Within r2SCAN and r2SCAN+rVV10, BPS4 (space group I222) is found to have a low-frequency dielectric constant of 5.6. Within r2SCANh, strontium gallate (space group P2_1/m) is found to have a low-frequency dielectric constant of 12.0. In the lab, SrGa2O4 (P21/c) shows a static permittivity of 9.2 (ceramic, microwave frequency, sintered at 1275 C). Within PBEsol, K3RbI4 (space group Cmmm) is found to have a low-frequency dielectric constant of 5.5. zinc-blende GaP (space group F-43m) was studied in r2SCAN+rVV10, where its low-frequency dielectric constant equals 11.3. Experimentally, it has a static permittivity of 10.97 (zinc blende, 300 K, FTIR ellipsometry with Lyddane-Sachs-Teller relation).